DFT results

r²SCAN gives CaCu4Au in F-43m a modulus of elasticity in shear of 35.2 GPa, an elastic modulus of 95.2 GPa, a Poisson's ratio of 0.35, a mass per unit volume of 9.18 g/cm³, a bulk modulus of 109 GPa and a universal anisotropic index of 0.01. r²SCAN predicts that Ba2Zr3S8 in C2/m has a modulus of elasticity in shear of 16 GPa and an elastic modulus of 44 GPa. r²SCAN gives MnInAlS4 in I-4 a modulus of elasticity in shear of 20 GPa and an elastic modulus of 52 GPa. r²SCAN+rVV10 predicts that Ag2SnTe3 in Fdd2 has a modulus of elasticity in shear of 11.9 GPa, an elastic modulus of 32.7 GPa, a Poisson's ratio of 0.37, a mass per unit volume of 6.04 g/cm³, a bulk modulus of 42.0 GPa and a universal anisotropic index of 1.1. r²SCAN+U predicts that Ni2ScAsO6 in R3 has a modulus of elasticity in shear of 103 GPa, an elastic modulus of 264 GPa, a Poisson's ratio of 0.28, a mass per unit volume of 5.49 g/cm³, a bulk modulus of 203 GPa and a universal anisotropic index of 0.08. r²SCAN gives NiGaSi in F-43m a modulus of elasticity in shear of 52 GPa and an elastic modulus of 139 GPa. r²SCAN gives Pd4Bi3 in I4/mmm a modulus of elasticity in shear of 20.8 GPa, an elastic modulus of 58.7 GPa, a Poisson's ratio of 0.41, a mass per unit volume of 12.4 g/cm³, a bulk modulus of 108 GPa and a universal anisotropic index of 0.75. r²SCAN predicts that CuCr4SnSe8 in F-43m has a modulus of elasticity in shear of 25.4 GPa, an elastic modulus of 67.8 GPa, a Poisson's ratio of 0.34, a mass per unit volume of 5.54 g/cm³, a bulk modulus of 69.4 GPa and a universal anisotropic index of 0.23. r²SCAN gives HfMoSi in Pnma a modulus of elasticity in shear of 113 GPa and an elastic modulus of 285 GPa. r²SCAN predicts that barium tungstate in P21/m has a modulus of elasticity in shear of 38.9 GPa, an elastic modulus of 95.4 GPa, a Poisson's ratio of 0.23, a mass per unit volume of 7.13 g/cm³, a bulk modulus of 45.2 GPa and a universal anisotropic index of 3.5. As measured, BaWO4 (scheelite, I41/a) has a bulk modulus of 57 GPa (powder x-ray diffraction under pressure). As measured, BaWO4 (tetragonal, I41/a) has a density of 6.4 g/cm³. r²SCAN+rVV10 predicts that Pt2TeSe3 in C2/m has a modulus of elasticity in shear of 20.0 GPa, an elastic modulus of 50.9 GPa, a Poisson's ratio of 0.27, a mass per unit volume of 8.62 g/cm³, a bulk modulus of 24.8 GPa and a universal anisotropic index of 6.2. r²SCAN+U gives Ca2CrReO6 in P21/c a modulus of elasticity in shear of 92.0 GPa, an elastic modulus of 237 GPa, a Poisson's ratio of 0.29, a mass per unit volume of 6.13 g/cm³, a bulk modulus of 188 GPa and a universal anisotropic index of 0.31.